Simulation summary

Os₄RhIr₄ (I4/mmm, no. 139) by DFT (PBE) -> shear modulus 229 GPa, Young's modulus 562 GPa
PbLu2F8 (C2/m) by r2SCAN meta-GGA -> density ρ 8.27 g/cm³, atomization energy per atom 5.58 eV per atom
GdCu₃S₃ (R3̄, no. 148) by DFT (PBE) -> density ρ 5.85 g/cm³, energy relative to the most stable decomposition products -6 meV per atom, atomization energy per atom 4.22 eV per atom [lab value: GdCu3S3 (monoclinic): density 5.86 g/cm³ (pycnometric)]
KLuMnSe3 (Cmcm) by r2SCAN+rVV10 -> density ρ 5.31 g/cm³, energy relative to the most stable decomposition products 21 meV per atom, atomization energy per atom 4.46 eV per atom
LuYMgCd (F-43m) by r2SCAN meta-GGA -> shear modulus 30 GPa, Young's modulus 76 GPa
Sr₂CrO₃ (Immm, no. 71), start: r²SCAN by G0W0 from r2SCAN -> QP gap E_g from r2SCAN-based G0W0 1.92 eV, minimum spin-conserving direct band gap (r2SCAN+G0W0) 2.00 eV, exchange splitting of the conduction band minimum from G0W0 on top of r2SCAN 0.00 eV, quasiparticle spin splitting of the VB edge in r²SCAN-based G_0W_0 0.00 eV
Al₂B₃N₃P₂ (Cm, no. 8), under 5 GPa by GLLB-SC (remark: doubtful) -> hole conductivity effective mass (directional harmonic mean) 0.454 m_0
LiMnGa₂O₅ (C2/m, no. 12), double counting: following, kelvin: 600 by PBEsol+DMFT at 600 K, paramagnetic -> paramagnetic DFT+DMFT gap 2.0 eV, largest long-lived local moment along one axis in paramagnetic DMFT 3.9 μ_B, maximum instantaneous local moment along a single axis (DMFT) 3.99 μ_B
B3 BeTe, ε_biax = +2.25% in the (001) plane, all other strains zero by GW (G0W0 from PBE) -> calculated minimum direct band gap 4.567 eV [lab value: unstrained BeTe (zinc blende, F-43m): smallest direct gap 4.1 eV (300 K, optical reflection)]
Heusler HfPd2Al (Fm-3m), at 4 GPa by r2SCAN meta-GGA -> density of electronic states g(E) within roughly 0.2 eV on either side of the Fermi level 0.546 states/eV per atom, average Fermi velocity 4.901 10⁵ m/s
Fe4BP (P4/mcc) by r2SCAN meta-GGA -> V/N 10.4 Å³/atom
4H-SiC crystal grown at 1400 °C (anion share 1) with Al incorporated at 10^17.9 cm⁻³ by HSE06 defect energies in mass action -> common logarithm of the number of holes per cubic centimeter 16.98, μ − μ_sat -0.745 eV
B2 NiAl (Pm-3m) by DFT (PBEsol) -> density of electronic states g(E) within roughly 0.4 eV on either side of the Fermi level 0.440 states/eV per atom, Hill-averaged shear modulus G_H 80.70 GPa, isotropic Young's modulus in the Voigt–Reuss–Hill (VRH) scheme 209.6 GPa, c11 227.3 GPa, c12 146.6 GPa, c44 127.9 GPa [lab value: shear modulus 71.5 GPa (B2, 298 K), Young's modulus 188 GPa (polycrystal, 298 K), C11 212 GPa, C12 143 GPa (B2, single crystal, 298 K), C44 116.8 GPa (single crystal)]
MnO(OH) (Cm) by r2SCAN+U+rVV10 -> V/N 9.2 Å³/atom [lab value: MnO(OH) (Pnma): volume 8.72 Å³/atom (diffraction)]
TlScO₂ (Pmmn, no. 59) by HSE06 hybrid DFT -> calculated VBM–CBM gap 0.96 eV
Ba2LuBiO6 (I4/m) by G0W0 with spin-orbit coupling -> calculated VBM–CBM gap 3.60 eV
CsLuO₂ (I4̄2d, no. 122), gap: HSE06, wavelength: 589, thickness: 500 by r2SCAN meta-GGA -> calculated E_P at the smallest direct gap 0.00 eV
LaCuO3 (R-3c) by r2SCAN meta-GGA -> calculated E_g^dir 0.90 eV
CaInN (P4/nmm, no. 129) by r2SCAN+rVV10 -> width of the energy window where the principal components of Re ε differ in sign 1.47 eV, C* 8, CIE L* 67, red–green coordinate a* -1, b* color value (+ yellow, − blue) 8, minimum principal-axis plasma energy ħω_p,min 1.32 eV
hcp Y (P6₃/mmc, no. 194) by PW91 -> lowest optical phonon frequency at Γ (imaginary shown as negative) 87.00 cm-1
MnSbSe₂I (C2/m, no. 12) by r2SCAN+rVV10, averaged at 300 K -> direction-averaged hole mass 2.06 m_0
CaFe₂O₄ (C2/c, no. 15), double counting: following, kelvin: 600 by PBEsol+DMFT at 600 K -> magnetic-ion contribution to the states at the poorer edge of the DMFT gap (0 if there is no gap or a wide band sets it) 47 %
SnP₂S₆ (R3, no. 146) by vdW-DF3-opt2 -> V/N 22.3 Å³/atom
K2LiAlH3F3 (R3m) by the Wannier-Mott model (on r2SCAN's masses and permittivity) -> exciton binding energy E_b (Wannier–Mott model) 0.860 eV, a_exc (Wannier-Mott) 3.3 Å